BaPdAs₂ (space group Cmcm), (001)-oriented surface; DFT (r2SCAN); WF: 3.4 eV
barium iron arsenide (space group I4/mmm), (103)-oriented surface, Fe-terminated, with As beneath; DFT (r2SCAN); WF: 3.5 eV; vs lab value: BaFe2As2 (122-type iron arsenide, I4/mmm): work function = 1.8 eV ((001) face, photoemission spectroscopy)
Sm₂MoMn₃Ge₄ (space group C222), (010)-oriented surface; DFT (r2SCAN); WF: 2.6 eV
AlTa₇N₈ (space group Fm-3m), (331)-oriented surface, terminated by 2 N, with AlTa₃ beneath; DFT (r2SCAN); WF: 4.1 eV
NiRu₃ (space group P6₃/mmc), (0001)-oriented surface, spin-unpolarized; DFT (r2SCAN); WF: 5.1 eV
YTiGe (space group P4/nmm), (001)-oriented surface; DFT (PBEsol); WF: 2.9 eV
LuCoC (space group P4₂/mmc), (103)-oriented surface, terminated by half a plane of Co, with Lu beneath; DFT (r2SCAN); WF: 3.8 eV
Li2Cu5S5 (space group C2), (10-2) surface; DFT (r2SCAN); WF: 5.2 eV
ordered Hf₀.₂Ti₀.₈N (space group I4/mmm), (110)-oriented surface, 8.6 Å slab; AM05; WF: 2.4 eV
Rh₂CoAl, (11-20) film, t ≈ 8 Å, outermost Al atoms replaced with Pt; DFT (PBEsol); WF: 4.8 eV
Li₂In (space group Cmcm), (010)-oriented surface, terminated by half a plane of Li, with LiIn beneath; DFT (r2SCAN); WF: 3.1 eV
BaMg₂PtAg (space group I4mm), (101)-oriented surface, terminated by half a plane of Ba, with Mg beneath; DFT (r2SCAN); WF: 2.3 eV
Ti2Ru3Ga (space group P-3m1), (10-10) surface, 7.4 Å film; hybrid DFT (HSE06); WF: 4.0 eV
CoNi₂ (space group Immm), (013)-oriented surface, CoNi₂-terminated, with CoNi₂ beneath; DFT (r2SCAN); WF: 4.9 eV
tantalum(IV) selenide, sheet, double layer, interlayer rotation 180°, Se–Se eclipsed across the interface; HSE06+D3(BJ); WF: 4.8 eV
IrCuZn2 (space group P4/mmm), (001) surface, ending in half a plane of Zn over IrCu; DFT (r2SCAN); WF: 4.0 eV